First-principles data

formula & space group & case & experiment & theory & volume [A^3/atom] \\
\hline
Si2GeSn & Fmm2 & -1.5% uniaxial strain along [010] & - & GFN1-xTB (tight binding) & 25.8 \\
NiIrGe & Pnma, No. 62 & NM calculation & - & DFT (r2SCAN) & 12.9 \\
CaIn$_2$Te$_4$ & R$\bar{3}$m, No. 166 & - & - & r²SCAN+rVV10 & 36.4 \\
HoAgSe$_2$ & P2/m, No. 10 & - & - & DFT (r2SCAN) & 26.0 \\
ordered LiZnAs$_{0.5}$P$_{0.5}$ & P$\bar{4}$m2, No. 115 & 1/1 superlattice & - & optB88-vdW & 17.0 \\
ScZnAlO$_4$ & R3m, No. 160 & -1% (0001) biaxial strain & - & rigid-ion Morse (force field) & 10.6 \\
CaIn$_7$Sn & Cmmm, No. 65 & - & - & DFT (r2SCAN) & 26.3 \\
Li$_6$SiAs & P4/mmm, No. 123 & - & - & r²SCAN+rVV10 & 14.4 \\
Mo$_3$Ir & P$\bar{6}$m2, No. 187 & - & - & DFT-PBEsol & 15.1 \\
ZrSiTe & P4/nmm, No. 129 & - & volume 21.58 Å³/atom (diffraction) & optB88-vdW & 22.6 \\
ferroelectric orthorhombic HfO$_2$ & - & - & HfO2 (P21/c): volume 11.53 Å³/atom (diffraction) & DFT (r2SCAN) & 11.1 \\
Ti2SiN & P63/mmc & - & - & DFT (r2SCAN) & 12.3 \\
Tl$_3$AsTe$_3$ & R3m, No. 160 & - & - & r²SCAN+rVV10 & 33.8 \\
ThScTl$_5$In & Immm, No. 71 & - & - & r²SCAN+rVV10 & 25.8 \\
SnTc$_2$O$_6$ & C2/m, No. 12 & - & - & DFT (r2SCAN) & 11.0 \\
zinc-blende HgSe & F-43m & - & volume 28.07 Å³/atom (diffraction) & WC & 29.8 \\
KIn$_3$Br$_4$ & R3m, No. 160 & - & - & r²SCAN+rVV10 & 32.6 \\
LuCCl & C2/m, No. 12 & - & - & r²SCAN+rVV10 & 18.4 \\
Li$_2$HgOCl$_2$ & Cmc2$_1$, No. 36 & - & - & r²SCAN+rVV10 & 18.7 \\
LiF & - & - & volume 8.17 Å³/atom (diffraction) & DFT-PBEsol & 8.0 \\
NaCl-type LiH & - & - & volume 8.45 Å³/atom (diffraction) & TPSS & 7.5 \\
Mn$_2$OF$_2$ & Pna2$_1$, No. 33 & - & - & r²SCAN+U & 12.4 \\
BaYCuS$_3$ & Cmcm, No. 63 & - & - & r²SCAN+rVV10 & 22.8 \\
Rb$_3$TlF$_6$ & P2$_1$/c, No. 14 & - & Rb3TlF6 (I4/mmm): volume 20.11 Å³/atom (diffraction) & DFT (r2SCAN) & 20.6 \\